Laboratory data

composition	unit-cell volume (measured) [Å³]
Se (R-3, hexagonal axes, 18 atoms per cell, diffraction)	495
C2H5O2N11 (P-1, 40 atoms per cell, 153 K, diffraction)	418